First-principles data

With r2SCAN, we obtain for Na2HgSiO4 (space group #121) a modulus of rigidity of 28 GPa and an elastic modulus (E) of 77 GPa.
With HSE06, we obtain for InGa3P2As2 (space group #160) (+3.38% shear, axes [0001] and [1-100]) a calculated bandgap of 0.98 eV.
With PBEsol+DMFT, we obtain for the molybdenum vanadium sulfide MoVS4 (space group #160) a calculated bandgap of 0.00 eV.
Calculations on the (0001) face of Ni-Cu compound Ni3Cu (space group #187) (terminated by Cu over Ni) with r2SCAN yield a vacuum work function of 4.97 eV.
Calculations on V3SeI7 (space group #1) with r²SCAN+U+rVV10 yield an E_hull of 56 meV atom⁻¹, a D_calc of 5.25 g/cm^3 and a formation energy per atom including spin-orbit coupling of -0.566 eV per atom.
Calculations on the Ni-Pt compound Ni3Pt (space group #59) with r2SCAN yield a heat of formation of -0.05 eV per atom.
Calculations on GeZr2TiO8 (space group #35) (same cell size and shape as HfZr2TiO8) with G0W0+BSE yield a binding energy Eb of the lowest-energy direct exciton of 0.553 eV and a refractive index at 589 nm including excitonic effects of 2.226.
Calculations on Sc2O (space group P-3m1) with MS-PBEl yield a near-Fermi-level density of states (DOS, window half-width ≈ 0.2 eV) of 0.941 states/eV per atom and an average electron speed at the Fermi level of 2.721 10⁵ m/s.
With r2SCAN, we obtain for the La-Ir-Zn compound La3IrZn (space group #69) a CIE L* of 81, an a* coordinate in CIELAB color space of 1, a colour coordinate b* of 7 and a colour coordinate C* (CIELAB) of 7.
With r2SCAN, we obtain for α-samarium (space group #166) a Sm 5d PDOS per atom integrated over occupied states of 2.2 and a centre of gravity of the occupied Sm 5d states with respect to the Fermi energy of -1.01 eV.
With r²SCAN+rVV10, we obtain for Fm-3m Co2FeAl(100) on Fm-3m MgO(100) a d_min (film–substrate) of 2.01 Å and a dipole-induced potential shift at the interface of 2.00 eV.
With PBEsol+DMFT, we obtain for V substituting for Ta (next to 1 S and 5 Se) in TaWSSe3 (space group Cm) (1 in 4) a largest long-lived d-shell local moment in the paramagnetic state of 1.198 μ_B and a highest instantaneous on-site magnetic moment of the d electrons of 2.104 μ_B.
Calculations on a neutral missing Se atom (next to 5 Pb and 1 Sn) in lead tin selenide Pb3SnSe4 (space group #139) (32-atom supercell, elemental reference states) with r2SCAN yield a formation energy of 2.41 eV.
With r2SCAN, we obtain for Ni on a β-Ga2O3(010) substrate an interface energy of 2.38 J m-2.
With HSE06+SOC, we obtain for holes in BaGeTeO6 (space group P-6c2) a Seebeck coefficient α for a doping density of 1e+18/cm³ at 900 K of 830 μV/K, a Seebeck coefficient α for a doping density of 1e+19/cm³ at 900 K of 632 μV/K, a Seebeck coefficient α for a doping density of 1e+20/cm³ at 900 K of 434 μV/K and a Seebeck coefficient α for a doping density of 1e+21/cm³ at 900 K of 240 μV/K.
With vdW-DF2, we obtain for the lithium iridium iodide Li2IrI6 (space group #162) a heat of formation of -0.98 eV per atom.
Calculations on amorphous La64Al27Zr9 oxide with r²SCAN+rVV10 (remark: a learned potential made the glass) yield a material density of 5.527 g/cm^3, an elastic modulus (E) of 89.623 GPa, a mean coordination of the cations of 5.944, a mean bond length of 2.312 Å and a ΔEf of -3.595 eV per atom.
With r²SCAN+rVV10, we obtain for the (010) surface of PtOF2 (space group Pca21) (ending in F over F and Pt) a surface energy γ of 0.17 J m-2.
Calculations on Co2Si(001)/BaMg2Sb2(10-11) with r²SCAN+rVV10 (remark: this method failed a lab check: work of separation) yield a work of separation (WoS) of 1.39 J m-2.
With MS1, we obtain for Ga2Al4N5P (space group #156) a near-Fermi-level density of states (DOS, window half-width ≈ 0.4 eV) of 0.040 states/eV per atom.
With optB88-vdW, we obtain for Ni2PtMn (space group P4/mmm) (on the lattice of Ni2PtPd) a near-Fermi-level density of states (DOS, window half-width ≈ 0.2 eV) of 1.061 states/eV per atom, an average electron speed at the Fermi level of 2.702 10⁵ m/s, a degree of spin polarisation around EF of -1.67 % and a highest spin moment of any atom of 3.532 μ_B.
With GFN1-xTB (tight binding), we obtain for 2H-silicon carbide a lowest zone-center optical phonon frequency (negative if imaginary) of 232.6 cm^-1.
With HSE06, we obtain for TiFeCoGa (space group F-43m) a heat of formation of -0.22 eV per atom.
Calculations on GaSI (space group #29) with r2SCAN yield an Eg (r2SCAN, no SOC) of 2.66 eV.
With r2SCAN, we obtain for the V-W-Pd compound VWPd6 (space group #187) an absorption cross section per particle volume (C_abs/V) for a small sphere immersed in water, 400 to 700 nm of 9.0 μm²/μm³ and an absorption cross section per particle volume (C_abs/V) for a small sphere immersed in water, 700 to 1350 nm of 3.1 μm²/μm³.
Calculations on marcasite-type ruthenium diantimonide with HSE06 yield a calculated bandgap of 0.49 eV. Experimentally, it has a band gap of 0.29 eV (marcasite, single crystal, electrical resistivity).
Calculations on NaGeSbO5 (space group C2/c) with HSE06 yield a high-frequency relative permittivity of 3.17, a real part of the refractive index of 1.78, a refractive index anisotropy (Δn) of 0.050, a normal-incidence reflectivity from ε∞ of 0.079 and an electronic polarizability of 9.89 Å³ per formula unit.
Calculations on MoSb2O6 (space group #2) with r2SCAN yield an elastic constant C45 of 2.1 GPa, an elastic constant C46 of -2.4 GPa and an elastic constant C56 of -1.8 GPa.
With r²SCAN with HSE06 band edges, we obtain for Mg on Zn's site in Mg2ZnP2 (space group P3m1) (in the growth that favours it most) a defect formation energy at mid-gap of 0.15 eV.
Calculations on the Mn-Pd-Pt compound MnPd5Pt2 (space group #55) with r2SCAN yield a calculated bandgap of 0.00 eV.
With r²SCAN+rVV10, we obtain for IrSb3S6 (space group P21/m) a bulk/shear modulus ratio of 1.75, a compressional wave velocity of 3.46 km s⁻¹, a S-wave velocity VS of 1.97 km s⁻¹, a mean sound speed of 2.19 km s⁻¹, a Debye temperature θD of 231 K and a κL,min of 0.52 W/m·K.
With r²SCAN+rVV10 with HSE06 band edges, we obtain for α-W(110)/InAs(110) (remark: this method failed a lab check: a barrier's change between two metals on one substrate) a ΦBn of -0.68 eV and a ΦBp of 0.97 eV.